Calculations on MoZn6 in Fm-3m with PBEsol yield an electronic density of states near the Fermi level (within about 0.2 eV) of 0.727 states/eV per atom. Calculations on Ir2AgZn5 in I4/mmm (-1% uniaxial strain along [100]) with r2SCAN yield an electronic density of states near the Fermi level (within about 0.2 eV) of 0.355 states/eV per atom, a strain energy of 0.856 meV/atom and a uniaxial stress (+ tensile, − compressive) of -2.072 GPa. Calculations on PtPdCu2 in Fm-3m, No. 225 with r2SCAN+SOC yield an electronic density of states near the Fermi level (within about 0.2 eV) of 0.959 states/eV per atom and a ⟨vF⟩ of 2.126 10⁵ m/s. With r2SCAN, we obtain for HfPd2In in P4/mmm, No. 123 (+1.5% [100] uniaxial strain, lateral dimensions fixed) an electronic density of states near the Fermi level (within about 0.2 eV) of 0.466 states/eV per atom, a ⟨vF⟩ of 4.339 10⁵ m/s, a strain energy of 2.255 meV/atom and a uniaxial stress (+ tensile, − compressive) of 2.609 GPa. Calculations on Sc2InS in R-3m, No. 166 with PBEsol yield an electronic density of states near the Fermi level (within about 0.2 eV) of 0.495 states/eV per atom, a ⟨vF⟩ of 4.022 10⁵ m/s, a G_Hill of 45.40 GPa, a VRH-averaged elastic modulus E of 115.0 GPa, an elastic modulus C11 of 141.6 GPa and an elastic modulus C12 of 36.17 GPa. Calculations on a (10-11) film of Y2C (about 9 Å thick, with Sc for the outermost Y) with r2SCAN yield an electronic density of states near the Fermi level (within about 0.2 eV) of 0.889 states/eV per atom. With LAK, we obtain for TiIr4In3 in I4/mmm, No. 139 an electronic density of states near the Fermi level (within about 0.2 eV) of 0.312 states/eV per atom. With r2SCAN, we obtain for bcc tungsten (+1% [111] uniaxial strain, lateral dimensions fixed) an electronic density of states near the Fermi level (within about 0.2 eV) of 0.400 states/eV per atom, a ⟨vF⟩ of 8.502 10⁵ m/s, a free-carrier plasma energy averaged over all directions of 7.412 eV, an in-plane Drude plasma frequency of 7.433 eV, a c-axis Drude plasma frequency of 7.370 eV and a direction-averaged ρλ of 9.074 10⁻¹⁶ Ω m². Experimentally, W (Im-3m) has a product of resistivity and mean free path of 10.1 10⁻¹⁶ Ω m² (film, by Fuchs' model, Fuchs-Sondheimer fit of resistivity against thickness). Experimentally, unstrained W (Im-3m) has a plasma energy of 6.41 eV (Drude fit by eye to infrared optical constants) and a plasma energy of 7 eV (infrared surface-wave interferometry). Calculations on Pt4CuAl3 in P2/m, No. 10 with optB86b-vdW yield an electronic density of states near the Fermi level (within about 0.2 eV) of 0.320 states/eV per atom. Calculations on WFePt2(110) in P4/mmm, No. 123 (5.8-Å-thick slab) with PBEsol yield an electronic density of states near the Fermi level (within about 0.2 eV) of 0.916 states/eV per atom, a spin polarization near the Fermi level of -33.78 % and a maximum site-projected spin moment of 3.115 Bohr magnetons. With HSE06, we obtain for Mo4VN4 in I4/m, No. 87 an electronic density of states near the Fermi level (within about 0.2 eV) of 0.244 states/eV per atom. Calculations on Ca2Fe2N3 in C2/m, No. 12 (uniaxial [010] strain of -0.8%) with r2SCAN yield an electronic density of states near the Fermi level (within about 0.2 eV) of 0.656 states/eV per atom, a strain energy of 0.348 meV/atom and a uniaxial stress (+ tensile, − compressive) of -1.088 GPa. With LAK, we obtain for HfVSe2Te2 in P2/m, No. 10 an electronic density of states near the Fermi level (within about 0.2 eV) of 0.294 states/eV per atom, a spin polarization near the Fermi level of 47.49 % and a maximum site-projected spin moment of 1.689 Bohr magnetons. Calculations on SrLaGa2 in Amm2, No. 38 with WC yield an electronic density of states near the Fermi level (within about 0.2 eV) of 1.004 states/eV per atom and a ⟨vF⟩ of 2.322 10⁵ m/s. With TPSS, we obtain for NbTiZnIn in P4mm, No. 99 an electronic density of states near the Fermi level (within about 0.2 eV) of 0.650 states/eV per atom and a ⟨vF⟩ of 3.296 10⁵ m/s. Calculations on Nb3WO6 in R3 with HSE06 yield an electronic density of states near the Fermi level (within about 0.2 eV) of 0.475 states/eV per atom. Calculations on La2AlTe in P4/mmm, No. 123 (at the lattice parameters of La2GaTe) with LDA yield an electronic density of states near the Fermi level (within about 0.2 eV) of 0.757 states/eV per atom and a ⟨vF⟩ of 3.210 10⁵ m/s. Calculations on ditantalum boride in I4/mcm, No. 140 with r2SCAN-L yield an electronic density of states near the Fermi level (within about 0.2 eV) of 0.459 states/eV per atom. With r2SCAN, we obtain for Ni3Fe in I4/mmm, No. 139 (at the lattice parameters of Ni3Sn) an electronic density of states near the Fermi level (within about 0.2 eV) of 0.928 states/eV per atom, a ⟨vF⟩ of 2.727 10⁵ m/s, a spin polarization near the Fermi level of -67.92 % and a maximum site-projected spin moment of 3.309 Bohr magnetons. Measurements on unstrained Fe0.25Ni0.75 (Pm-3m) find an ordered moment of 3.1 μB (single crystal, for Fe, 300 K, atomically ordered, neutron scattering). With AM05, we obtain for TiNb in Pmm2 an electronic density of states near the Fermi level (within about 0.2 eV) of 1.767 states/eV per atom. Calculations on LaNiAuGa in R3m with PBEsol yield an electronic density of states near the Fermi level (within about 0.2 eV) of 0.629 states/eV per atom, a ⟨vF⟩ of 4.457 10⁵ m/s, a G_Hill of 27.63 GPa, a VRH-averaged elastic modulus E of 75.52 GPa, an elastic modulus C11 of 143.9 GPa and an elastic modulus C12 of 79.44 GPa. With r2SCAN, we obtain for Au3Cu(11-20) in R-3m, No. 166 (4.3-Å-thick slab) an electronic density of states near the Fermi level (within about 0.2 eV) of 0.298 states/eV per atom. With optB88-vdW, we obtain for TaTcIrGa in P42/mmc an electronic density of states near the Fermi level (within about 0.2 eV) of 0.146 states/eV per atom. With r2SCAN, we obtain for Ti2RhPtGa2 in P-6m2, No. 187 (biaxially strained by +1.6% in the (0001) plane) an electronic density of states near the Fermi level (within about 0.2 eV) of 0.518 states/eV per atom, a strain energy of 8.154 meV/atom and an average in-plane stress (σxx + σyy)/2 (tensile > 0) of 5.295 GPa. Calculations on TaPt2Pd in Pmmn, No. 59 (biaxially strained by +1.6% in the (001) plane) with PBEsol yield an electronic density of states near the Fermi level (within about 0.2 eV) of 0.458 states/eV per atom, a strain energy of 10.96 meV/atom and an average in-plane stress (σxx + σyy)/2 (tensile > 0) of 6.991 GPa. Calculations on CrMoAs2 in Pmc2_1, No. 26 with HSE06 yield an electronic density of states near the Fermi level (within about 0.2 eV) of 0.418 states/eV per atom. Calculations on NbPb2S5Se in P3m1, No. 156 (at the lattice parameters of NbSn2S5Se) with HSE06 yield an electronic density of states near the Fermi level (within about 0.2 eV) of 0.233 states/eV per atom. Calculations on NiPtAgCuAl4 in Pmm2, No. 25 with LDA yield an electronic density of states near the Fermi level (within about 0.2 eV) of 0.273 states/eV per atom. Calculations on CaAs in Fm-3m, No. 225 with LDA yield an electronic density of states near the Fermi level (within about 0.2 eV) of 1.403 states/eV per atom, a ⟨vF⟩ of 3.249 10⁵ m/s and an energy relative to the P-62m phase of 335.9 meV/atom. Calculations on Fe3NiSi4 in R3, No. 146 (pressurized to 2.5 GPa) with LAK yield an electronic density of states near the Fermi level (within about 0.2 eV) of 0.332 states/eV per atom, a spin polarization near the Fermi level of -53.81 % and a maximum site-projected spin moment of 0.860 Bohr magnetons. Calculations on Ta4WTi in P4/mmm with PBEsol yield an electronic density of states near the Fermi level (within about 0.2 eV) of 1.416 states/eV per atom, a G_Hill of 52.25 GPa, a VRH-averaged elastic modulus E of 144.3 GPa, an elastic modulus C11 of 268.8 GPa, an elastic modulus C12 of 178.5 GPa and an elastic modulus C13 of 165.1 GPa. With r2SCAN+rVV10, we obtain for Y4Co4Ga in C2/m an electronic density of states near the Fermi level (within about 0.2 eV) of 0.936 states/eV per atom.